Simulation summary

We ran r2SCAN+rVV10 on rhombohedral SnRbF3 [R3m, No. 160] and found that its calculated density is 4.21 g/cc and its cohesive energy per atom is 4.04 eV/atom.
When ZnMn4O5 [I-4] is calculated with a study of an altermagnet's splitting in HSE06 (with r2SCAN+U's k-mesh correction) (remark: from a coarse k-mesh), the average altermagnetic spin splitting (HSE06) is 0.019 eV.
We ran DFT (PBE) on trigonal Sn5Ag6Se8 [P3m1, No. 156] and found that its magnetic moment per atom is 0.00 μ_B/atom.
When La2YCl9 [P63] is calculated with HSE06 hybrid DFT, the formation energy per atom is -2.53 eV/atom.
When tetragonal ZnMg2Te3 [I-4m2, No. 119] is calculated with PET-OMAD-S (machine-learned potential), the elastic constant C44 is 18.43 GPa, the Hill-averaged Poisson ratio is 0.337, the aggregate compressional wave velocity V_P is 3.629 km s⁻¹, the polycrystalline transverse sound velocity is 1.801 km s⁻¹ and the Debye temperature Θ_D from the average sound velocity is 190.6 K.
When rhombohedral Ga2In2N3As [R3m, No. 160] is calculated with PET-OMat-S (machine-learned potential), the elastic constant C11 is 156.0 GPa, the elastic constant C12 is 69.59 GPa, the elastic constant C13 is 24.57 GPa, the elastic constant C33 is 94.24 GPa and the elastic constant C44 is -12.08 GPa.
We ran DFT (PBE) on WNbSi4 [P4/mmm] and found that its V/N is 14.2 Å³/atom.
We ran r2SCAN meta-GGA on face-centered cubic Pd (at 2 GPa) and found that its density of states within about 0.2 eV of the Fermi energy is 2.038 states/eV per atom, its mean carrier speed at the Fermi energy is 2.920 10⁵ m/s, its intraband plasma frequency ω_p (isotropic average) is 7.360 eV and its orientation-averaged ρλ product is 4.445 10⁻¹⁶ Ω m². Experimentally, Pd (Fm-3m) at ambient pressure has a plasma energy of 5.46 eV (Drude fit by eye to infrared optical constants).